Crystal	Space group	System	Theory	Magnetization M [Bohr magnetons per atom]	measured
Gd2Co7-type Ni7Y2	-	-	r2SCAN+rVV10	0.20	net moment = 0.0622 μB/atom
α-strontium orthophosphate	R-3m, rhombohedral	-	HSE06 hybrid DFT	0.00	-
TiGa2CoO6	Ibca, orthorhombic	-	r2SCAN+U	0.00	-
Ga2Nb2TaC2	P6_3/mmc, hexagonal	-	r2SCAN meta-GGA	0.00	-
Zr2Ba3O7	I4/mmm, tetragonal	-	r2SCAN meta-GGA	0.00	-
NpPaLi2S4	P2/m, monoclinic	-	r2SCAN meta-GGA	0.00	-
IrCeSi	P2_13, cubic	-	r2SCAN meta-GGA	0.00	-
CuFeTa4	P4/mcc, tetragonal	-	r2SCAN meta-GGA	0.00	-
FeAl	Imma	-	r2SCAN meta-GGA	0.00	-
CrRb3Te4	I-43m, cubic	(001) biaxial strain, ε = -1%	r2SCAN meta-GGA	0.12	-
Fr2RbAmCl6	Fm-3m	-	r2SCAN+rVV10	0.60	-
spinel cadmium chromium selenide	-	-	HSEsol	0.86	saturation moment per atom = 0.857 μB (extrapolated to 0 K)
CrIn2ZnF6	I4/mmm, tetragonal	-	r2SCAN+U	0.40	-
BaV4F12	I4/mmm	-	r2SCAN+U	0.00	-
AlFe2O4	C2/c, monoclinic	-	r2SCAN+U	0.14	-
Al2Bi2Sr3O3	R32, rhombohedral	-	r2SCAN meta-GGA	0.00	-